DFT results

Sn$_{2}$S$_{3}$O$_{12}$ in P-1, C-for-O substitution, site 2i at 0.31 0.77 0.03
functional: r2SCAN+rVV10 with HSE06 band edges
remark: further charges may be stable
(2-/-) defect level above the top of the valence band: 2.65 eV
(2-/-) defect level below the bottom of the conduction band: 1.97 eV

Tl2Cr2SnSe6 in C2/m
functional: HSE06
theoretical smallest direct gap: 0.97 eV

RhLa$_{2}$SrO$_{6}$ in P2$_{1}$/c, (0 1 0)-oriented surface, O-terminated, with O and LaO beneath
functional: r²SCAN
theoretical energy gap at the surface: 0.25 eV

Y$_{6}$As$_{2}$Te$_{3}$Se in C2/m
functional: r2SCAN+rVV10
ε$_{2}$^inter(0.5 eV): 45
ε$_{2}$^inter(0.75 eV): 9.7
ε$_{2}$^inter(1 eV): 4.1
ε$_{2}$^inter(1.25 eV): 7.9
ε$_{2}$^inter(1.5 eV): 10
ε$_{2}$^inter(2 eV): 3.9

Pt2ZnGa2Ge in Pnma
functional: revTPSS
formation energy per atom: -0.4 eV/atom

NbMnSr$_{2}$O$_{6}$ in C2/m
functional: r2SCAN+U
electric field gradient (EFG) V$_{zz}$ at strontium nuclei: -4.09 ×10²¹ V/m²
Sr quadrupolar asymmetry parameter η$_{Q}$: 0.36
magnitude of e²qQ/h at the Sr site: 30.2 MHz
position of the highest-frequency peak in the strontium NQR spectrum: 4.98 MHz
electric field gradient (EFG) V$_{zz}$ at manganese nuclei: -3.93 ×10²¹ V/m²
Mn quadrupolar asymmetry parameter η$_{Q}$: 0.05

Ga$_{2}$Rh$_{2}$Y in P4/nmm
functional: r²SCAN
ε$_{2}$^inter(3 eV): 10
ε$_{2}$^inter(5 eV): 6.1

RuVGe in P-6m2
functional: PET-MAD-S 1.6 (machine-learned potential)
lowest ω$_{opt}$(Γ) (< 0 if imaginary): 42.90 cm-1

La$_{2}$SiO$_{4}$Se in Pbcm, F-for-Se substitution
functional: r2SCAN with HSE06 band edges
remark: further charges may be stable
number of unpaired electrons in the +1 charge state: 0.00
number of unpaired electrons in the 0 charge state: 1

potassium hydride (KH) in Fm-3m, (1 0 0)-oriented surface, KH-terminated, with KH beneath
functional: r²SCAN
directionally averaged tensile surface stress: 0.3 N/m

HgCaCs$_{2}$Cl$_{6}$ in Fm-3m
functional: r2SCAN+rVV10
electron effective mass for density of states calculations: 0.47 m_e
conduction band effective density of states N$_{c}$ at room temperature: 8.1e+18 cm⁻³
gap to the next-higher conduction band: 3.12 eV
hole effective mass m$_{p}$*: 1.4 m_e
hole DOS effective mass: 9.6 m_e
effective density of states at the valence band edge at room temperature: 7.4e+20 cm⁻³

CsTi(C$_{2}$O$_{4}$)$_{2}$·5H$_{2}$O in P2$_{1}$/m
functional: r2SCAN+U+rVV10
C$_{46}$: -7.1 GPa

HoRh3Si2 in P6/mmm
functional: r²SCAN
Ho 5d PDOS at E$_{F}$ (states/eV/Ho atom): 0.26
Rh 4d PDOS at E$_{F}$ (states/eV/Rh atom): 0.20
Si 3p PDOS at E$_{F}$ (states/eV/Si atom): 0.20

W$_{3}$Ti in Immm, (0 1 2)-oriented surface
functional: r²SCAN
specific surface energy: 3.5 J/m²

KInTe2 in P-4m2
functional: r2SCAN+rVV10
atomic volume: 43 Å3/atom
experimental value: KInTe2 (I4/mcm): volume 33.53 Å³/atom (diffraction)

Zn$_{2}$Cd$_{2}$KAs$_{2}$P in R-3m
functional: r²SCAN
E$_{hull}$: 25 meV/atom
atomisation energy per atom: 2.24 eV/atom
calculated density: 5.03 g/cm^3